Calculated properties

According to DFT (PBEsol), zinc-blende ZnSe in F-43m (-2% uniaxial strain along [001]) (remark: without LO-TO splitting) has a maximum zone-center phonon frequency (no LO-TO splitting) of 212 cm^-1. When unstrained ZnSe (zinc blende, F-43m) is measured, the highest zone-centre phonon is 205 cm⁻¹ (powder, 300 K, Raman scattering).

At the r2SCAN meta-GGA level, magnesium cyanamide in P63/mmc, No. 194 (remark: without LO-TO splitting) shows a maximum zone-center phonon frequency (no LO-TO splitting) of 2286 cm^-1.

According to DFT (PBEsol), MgTiSe3 in R-3, No. 148 (remark: without LO-TO splitting) has a maximum zone-center phonon frequency (no LO-TO splitting) of 300 cm^-1.

According to PET-OMAD-S (machine-learned potential), α-CsCl in Pm-3m (at 4.5 GPa) (remark: without LO-TO splitting) has a maximum zone-center phonon frequency (no LO-TO splitting) of 142 cm^-1. As measured, CsCl (Pm-3m) has a highest zone-centre phonon of 101 cm⁻¹ (film, far-infrared transmission).